Computed values

## MgP2 [Cmce, #64], Te-on-P substitution (TeP) (4-fold site), sublattice concentration 1/24
r2SCAN results
cell length a: 7.543 angstrom
cell length b: 8.386 angstrom
unit cell dimension c: 10.92 angstrom
mean distance between the dopant and its 2 nearest neighbours: 2.577 angstrom
per-atom volume change ΔV/V0: 2.264 %

## copper germanium selenide [Cc, #9], -1% [100] uniaxial strain
PBEsol results
cell length a: 6.690 angstrom
cell length b: 11.81 angstrom
unit cell dimension c: 6.801 angstrom
crystal density: 5.702 g/cm^3
mean nearest-neighbour (NN) spacing: 2.374 angstrom
shortest Se nearest-neighbour distance: 2.369 angstrom
experiment: Cu2GeSe3 (Cc): a = 6.77, b = 11.862, c = 6.771 Å (single crystal, 293 K, single-crystal X-ray diffraction, on the paper's own axes); unstrained Cu2GeSe3 (tetragonal): density 5.57 g/cm³ (directly measured)

## CsCl-type caesium iodide
r²SCANh results
cell length a: 4.617 angstrom
experiment: a = 4.56 Å (CsCl type)

## NbWMo4 [Cmmm, #65]
r2SCAN results
cell length a: 4.488 angstrom
cell length b: 9.525 angstrom
unit cell dimension c: 4.494 angstrom
crystal density: 11.42 g/cm^3
mean nearest-neighbour (NN) spacing: 2.740 angstrom

## Cd3Hg3S4Se2 [P3m1, #156], As-on-Se substitution (AsSe) (next to 4 Cd), sublattice concentration 1/6
r2SCAN results
cell length a: 4.225 angstrom
unit cell dimension c: 20.88 angstrom
mean distance between the dopant and its 4 nearest neighbours: 2.585 angstrom
per-atom volume change ΔV/V0: -0.156 %

## vanadium metal [Im-3m, #229]
HSEsol results
cell length a: 2.954 angstrom
experiment: a = 3.03 Å (bcc)

## SrCaZnN2 [I4mm, #107]
HSE06 results
cell length a: 3.732 angstrom
unit cell dimension c: 12.73 angstrom
crystal density: 4.141 g/cm^3
mean nearest-neighbour (NN) spacing: 2.085 angstrom

## Ag2Ni2TeO6 [C2/m, #12]
PBEsol results
cell length a: 5.259 angstrom
cell length b: 9.013 angstrom
unit cell dimension c: 5.840 angstrom
crystal density: 6.838 g/cm^3
mean nearest-neighbour (NN) spacing: 2.055 angstrom
conventional unit-cell parameter β: 102.4 deg

## WAlO4 [P21/c]
r2SCAN results
cell length a: 5.390 angstrom
cell length b: 4.528 angstrom
unit cell dimension c: 5.485 angstrom
crystal density: 7.497 g/cm^3
mean nearest-neighbour (NN) spacing: 1.911 angstrom
experiment: WAlO4 (C2/m): density 7.69 g/cm³ (single crystal)

## AgCuGa2Te3Se [P1, #1], P1 ordering, 67% unlike pairs
r2SCAN results
cell length a: 6.066 angstrom
cell length b: 6.100 angstrom
unit cell dimension c: 7.299 angstrom
crystal density: 5.835 g/cm^3
mean nearest-neighbour (NN) spacing: 2.527 angstrom

## rock-salt indium mononitride, -0.5% [111] uniaxial strain
HSE06 results
cell length a: 4.634 angstrom
crystal density: 8.599 g/cm^3
mean nearest-neighbour (NN) spacing: 2.317 angstrom
shortest N nearest-neighbour distance: 2.317 angstrom
longest center-to-vertex distance in the N coordination polyhedron: 2.317 angstrom
mean lateral strain ε_lat: 0.105 %
experiment: unstrained InN (hexagonal, P63mc): density 6.88 g/cm³ (298 K)

## ZrCu2Ga [P63/mmc, #194]
r2SCAN results
cell length a: 4.165 angstrom
unit cell dimension c: 8.051 angstrom

## tilasite (CaMgAsO4F)
HSE06 results
cell length a: 6.728 angstrom
cell length b: 8.962 angstrom
unit cell dimension c: 7.124 angstrom
crystal density: 3.750 g/cm^3
mean nearest-neighbour (NN) spacing: 1.820 angstrom
conventional unit-cell parameter β: 113.6 deg
experiment: a = 6.691, b = 8.958, c = 7.577 Å (powder X-ray diffraction, on the paper's own axes), density 3.77 g/cm³ (tilasite, single crystal)

## monoclinic strontium chromate(VI)
HSE06 results
cell length a: 6.757 angstrom
cell length b: 7.421 angstrom
unit cell dimension c: 8.606 angstrom
lattice parameter β: 126.14 deg
experiment: a = 7.065, b = 7.376, c = 6.741 Å (monazite-type, P21/n setting, powder XRD, on the paper's own axes)

## Hg2ZnSTe2 [Cm, #8], Se-on-Te substitution (SeTe) (site 2 of 4), sublattice concentration 1/12
r2SCAN results
cell length a: 14.55 angstrom
cell length b: 4.347 angstrom
unit cell dimension c: 12.40 angstrom
mean distance between the dopant and its 4 nearest neighbours: 2.635 angstrom
per-atom volume change ΔV/V0: -1.199 %

## Sr2TaO4 [I4/mmm, #139]
r2SCAN results
cell length a: 4.007 angstrom
unit cell dimension c: 12.68 angstrom
crystal density: 6.853 g/cm^3
mean nearest-neighbour (NN) spacing: 2.138 angstrom
shortest interatomic distance: 2.004 angstrom

## perovskite lanthanum titanium trioxide [Pnma, #62], Cl-on-O substitution (ClO) (4-fold site), sublattice concentration 1/24
r2SCAN results
cell length a: 5.603 angstrom
cell length b: 8.084 angstrom
unit cell dimension c: 5.587 angstrom
mean distance between the dopant and its 2 nearest neighbours: 2.321 angstrom
per-atom volume change ΔV/V0: 3.007 %

## Zr3Ta2AlC2 [P3m1, #156]
r2SCAN results
cell length a: 3.193 angstrom
unit cell dimension c: 15.03 angstrom
crystal density: 8.594 g/cm^3
mean nearest-neighbour (NN) spacing: 2.431 angstrom

## trigonal Na3InCl6 [P-31c]
HSE06 results
cell length a: 6.956 angstrom
unit cell dimension c: 12.53 angstrom
crystal density: 2.508 g/cm^3
mean nearest-neighbour (NN) spacing: 2.612 angstrom
shortest interatomic distance: 2.530 angstrom

## Au4In2Sb [R-3m]
PBEsol results
cell length a: 3.606 angstrom
unit cell dimension c: 39.63 angstrom
crystal density: 12.72 g/cm^3
mean nearest-neighbour (NN) spacing: 2.800 angstrom
shortest interatomic distance: 2.770 angstrom

## Pd4In3 [R-3, #148]
r2SCAN results
cell length a: 12.17 angstrom
unit cell dimension c: 5.614 angstrom
crystal density: 10.66 g/cm^3
mean nearest-neighbour (NN) spacing: 2.740 angstrom
shortest Pd nearest-neighbour distance: 2.735 angstrom
longest center-to-vertex distance in the Pd coordination polyhedron: 3.541 angstrom

## lithium trivanadate [P21/m, #11]
r2SCAN results
cell length a: 6.687 angstrom
cell length b: 3.547 angstrom
unit cell dimension c: 11.736 angstrom
lattice parameter β: 104.67 deg

## marcasite-type FeSe2 [Pnnm]
PBEsol results
cell length a: 4.722 angstrom
cell length b: 5.689 angstrom
unit cell dimension c: 3.546 angstrom
experiment: a = 4.788, b = 5.778, c = 3.582 Å (198 K, diffraction, on the paper's own axes)

## WRh2 [Immm]
r2SCAN results
cell length a: 2.732 angstrom
cell length b: 3.801 angstrom
unit cell dimension c: 8.284 angstrom
crystal density: 15.04 g/cm^3
mean nearest-neighbour (NN) spacing: 2.710 angstrom